DFT results

K2NaGeF8 (space group P-1)
functional: r²SCAN
magnetic moment: 0.08 μB per atom

BaNi5Si3 (barium nickel silicide) (space group No. 63)
functional: HSE
computed band gap: 0.00 eV

CdTe(110) covered by HfB2
functional: r2SCAN with HSE06 band edges
remark: this method failed a lab check: a barrier's change between two contacts on one III–V crystal; this method failed a lab check: a barrier's change between two nitrides or other such compounds on Si or Ge
electron barrier: -0.16 eV
hole barrier: 1.40 eV

Zr-Co-Al compound Zr6CoAl2 (space group No. 189)
functional: r²SCAN
resistivity times mean free path along worst axis: 25.7 ×10⁻¹⁶ Ω m²
spin polarisation of current: 22 %

ZnBe3Te4 (space group P-43m), holes
functional: HSE06 + SOC
highest power factor over relaxation time (300 K): 5.7 ×10¹⁰ W/(m K² s)
highest power factor over relaxation time (600 K): 16 ×10¹⁰ W/(m K² s)
highest power factor over relaxation time (900 K): 31 ×10¹⁰ W/(m K² s)

BaCaSnBi (space group Pmmm)
functional: r2SCAN+SOC
volume: 34.2 Å³ per atom

Mo-Ru compound MoRu3 (space group No. 194)
functional: r²SCAN
volume: 14.0 Å³ per atom

Ca-Zn-Ga compound CaZn2Ga3 (space group No. 191), substitutional indium on the zinc site (In_Zn), 1 out of 12
functional: r²SCAN
density of states within about 0.4 eV of the Fermi level: 0.330 states/eV per atom

Lu7Te (lutetium telluride) (space group No. 63)
functional: r²SCAN
reflectance (450 nm): 49 %
reflectance (550 nm): 48 %
reflectance (633 nm): 52 %
reflectance (650 nm): 52 %

K2NiF4-type Sr2RuO4
functional: r2SCANh
isotropic shear modulus: 77.6 GPa
isotropic Young's modulus: 198 GPa
isotropic Poisson's ratio: 0.276
elastic constant C11: 310 GPa
elastic constant C12: 77.0 GPa
elastic constant C13: 73.2 GPa
experimental value: shear modulus 66.79 GPa (single crystal, 295 K), C11 232 GPa (single crystal, 300 K, resonant ultrasound spectroscopy), C12 128 GPa (single crystal, 4 K, pulse-echo ultrasound), C13 71 GPa (300 K, resonant ultrasound spectroscopy)

Cr2TiO5 (space group Cmcm)
functional: r2SCAN+U
formation energy: -2.68 eV per atom

monoclinic Ba2TiO4
functional: r²SCAN
strongest infrared line: 701 cm-1
strongest infrared line's intensity: 1110 km/mol
total infrared intensity: 5123 km/mol
highest polar longitudinal frequency: 822 cm-1

Mg3CrH8 (magnesium chromium hydride) (space group No. 19)
functional: r2SCAN shifted to the HSE06 gap
refractive index at 589 nm (along a): 2.25
refractive index at 589 nm (along b): 2.30
refractive index at 589 nm (along c): 2.29

ThGeTe (space group No. 139), mobile electrons
functional: r2SCAN + SOC
remark: The undoped crystal's own electrons and holes change the coefficient by 10 μV/K or more up to 10²¹ per cm³ at 300 K, up to 10²¹ at 600 K and up to 10²¹ at 900 K, and the second set's often at heavier doping and lower temperature too. Those values hang on the overlap, and on giving electrons and holes the same relaxation time. r2SCAN can close a real gap. HSE06 gives these bands no gap
Seebeck coefficient at 900 K (doping 1e+18 per cm³): -12 μV/K
Seebeck coefficient at 900 K (doping 1e+19 per cm³): -13 μV/K

Cs2CrO4 (space group Pnma)
functional: vdW-DF2
lattice constant a: 8.567 Å
lattice constant b: 6.454 Å
lattice constant c: 11.450 Å
experimental value: a = 8.363, b = 6.226, c = 11.135 Å (diffraction, on the paper's own axes)

Ru3CdSiGe (space group No. 139), using the Ru3ZnSiGe cell parameters
functional: GGA-PBEsol
mean distance to the nearest neighbour: 2.502 Å
mean distance from the Cd site to its 14 nearest neighbours: 2.827 Å

Sc5Ge2Te2 (space group No. 64)
functional: r²SCAN
net spin moment (with spin-orbit coupling): 2.08 μB per formula unit

InSbCl6 (space group P3)
functional: r2SCAN+rVV10
electrons per atom (filled shells, In 5s): 0.8
band centre from the valence band top (filled shells, In 5s): -7.07 eV
electrons per atom (filled shells, In 5p): 1.4
electrons per atom (filled shells, Sb 5s): 2.0
band centre from the valence band top (filled shells, Sb 5s): -7.07 eV
electrons per atom (filled shells, Sb 5p): 1.9

Ta-W compound Ta15W (space group No. 221)
functional: r²SCAN
states at the Fermi level: 1.20 per eV per atom

Zr3Ga2 (space group P4/mbm)
functional: r²SCAN
bulk modulus: 116 GPa

ZrCl4 (space group Pca21)
functional: r2SCAN+rVV10
computed band gap: 3.98 eV

SrAl2Te4 (space group I422)
functional: r2SCAN+rVV10 and r2SCAN
electron Frohlich coupling: 0.876
electron polaron binding: 18 meV
electron polaron mass: 0.34 m_e
mean longitudinal polar phonon: 21 meV

AgGaSiSe4 (space group No. 82), silicon-on-gallium antisite defect (Si_Ga), growth conditions giving the lowest defect formation energy
functional: r2SCAN+rVV10 with HSE06 band edges
remark: further charges may be stable
formation energy with Fermi level in mid gap: 0.73 eV

Hf-Pd compound HfPd7 (space group No. 139)
functional: r²SCAN
bulk modulus: 184 GPa